We ran r²SCAN+U+rVV10 shifted to the HSE06 gap on TlAg2MoBr8 [P-1] and found that its long-wavelength refractive index is 2.21, its ε_inf is 4.90, its refractive index at 589 nm is 2.30, its birefringence Δn at long wavelengths is 0.124, its birefringence Δn at 589 nm is 0.158 and its direct-transition absorption onset at α = 1 × 10⁴ cm⁻¹ is 1.53 eV.

Measurements on Sc(IO3)3 (P63) find a size of the birefringence of 0.219 (at 546 nm). When rhombohedral scandium iodate [R-3, No. 148] is calculated with r²SCAN+rVV10 shifted to the HSE06 gap, the long-wavelength refractive index is 2.03, the ε_inf is 4.10, the refractive index at 589 nm is 2.08, the birefringence Δn at long wavelengths is 0.081, the birefringence Δn at 589 nm is 0.090 and the Abbe number V_d is 28.